Computed values

crystal; symmetry; system; method; cell volume per atom [Å3/atom]; measured
Y3Ni2Zn3; P-62m; -; MACE-MPA-0 (machine-learned potential); 20; -
BaSiO3; P212121; -; r2SCAN; 16; -
CsGdHgSe3; Cmcm; -; optB88-vdW; 32; volume 30.58 Å³/atom (153 K, diffraction)
AgAu3Zn6; P21/m; -; r2SCAN; 15; -
Rb₃AgI₂; No. 71; -; r2SCAN; 50; -
Fe₃Pt₂Ni; No. 12; pressure: 6 GPa; r2SCAN; 13; -
Ca₄Al₂Si₂O₁₁; No. 5; -; r2SCAN; 11; -
BaDy₂S₄; No. 141; -; HSE06; 28; -
Ta₂TiSiC₄; No. 156; ε_biax = +1% in the (101̄0) plane; HSE06; 13; -
La₂SiTe; No. 194; -; r2SCAN+rVV10; 33; -
HfZrTi₂Ta₄Ge₄; No. 38; pressure: 16 GPa; r2SCAN; 16; -
C₂H₆Hg; No. 14; -; r2SCAN+D3(BJ); 11; -